Simulation summary

Ba₂AlO₄ [I4/mmm, tetragonal] / DFT-HSE06 / calculated band gap 0.00 eV
SiP₂O₇ [C2/c, monoclinic], NM calculation / DFT-r2SCAN / volume 11.5 Å³/atom; vs experiment: SiP2O7 (P21/c): volume 10.88 Å³/atom (diffraction)
BaPt₅Ga₃ [Cmcm, orthorhombic] / DFT-r2SCAN / unscreened plasma energy of free electrons 3.40 eV / least unscreened plasma energy over polarisations 2.95 eV / lowest plasmon 12.20 eV / plasmonic quality −ε1/ε2 at 633 nm 0.11 / sunlight absorbed by an opaque piece 40 % / daylight through a 10 nm film 26 %
CuMn₃Br₈ [C2/m, monoclinic] / DFT-HSE06 / calculated layer band gap 1.48 eV
Pd₅B₂(100)/Nb₂O₅(100) interface / r²SCAN+rVV10 / shortest distance across 1.40 Å / interface dipole -0.12 eV
InNb₄O₅F [P4/mmm, tetragonal] / DFT-r2SCAN / reflectance (450 nm) 29 % / reflectance (550 nm) 44 % / reflectance (633 nm) 43 % / reflectance (650 nm) 43 %
Ag₃BrCl₂ [Cc, monoclinic] / r²SCAN+rVV10 shifted to the HSE06 gap / refractive index at 589 nm (at 5° from c) 2.19 / refractive index at 589 nm (along b) 2.22 / refractive index at 589 nm (nearly perpendicular to the bc plane) 2.22
MgAgIn₁₄ [P4/mmm, tetragonal] / DFT-r2SCAN / unscreened plasma energy of free electrons 7.58 eV / least unscreened plasma energy over polarisations 7.05 eV / lowest plasmon 11.13 eV / plasmonic quality −ε1/ε2 at 633 nm 2.7 / sunlight absorbed by an opaque piece 10 % / daylight through a 10 nm film 14 %
TbNi₄B [P6/mmm, hexagonal] / DFT-r2SCAN (remark: metallic, and in good metals electrons carry most of the heat) / electronic thermal conductivity by Wiedemann Franz at 300 K 40 W/(m K) / bulk over shear modulus 2.08 / longitudinal sound speed 5.59 km/s / transverse sound speed 3.02 km/s / mean sound speed 3.37 km/s / Debye temperature 437 K / minimum lattice thermal conductivity 1.2 W/(m K)
GaAl₂BP₄ [R3m, rhombohedral], (0001) biaxial strain, ε = +2.4% / PET-OMat-S (machine-learned potential) / energy relative to the unstrained cell 12.17 meV/atom / mean in-plane stress, positive in tension 4.204 GPa
LuPdSn [P-62m, hexagonal] / DFT-r2SCAN / states at the Fermi level 0.38 per eV per atom
Cr₄PtGa₁₇ [F-43m, cubic] / DFT-r2SCAN / field gradient Vzz (Cr) -0.83 ×10²¹ V/m² / field gradient's asymmetry (Cr) 0.65 / quadrupole coupling size (Cr) 3.00 MHz / highest NQR line (Cr) 1.60 MHz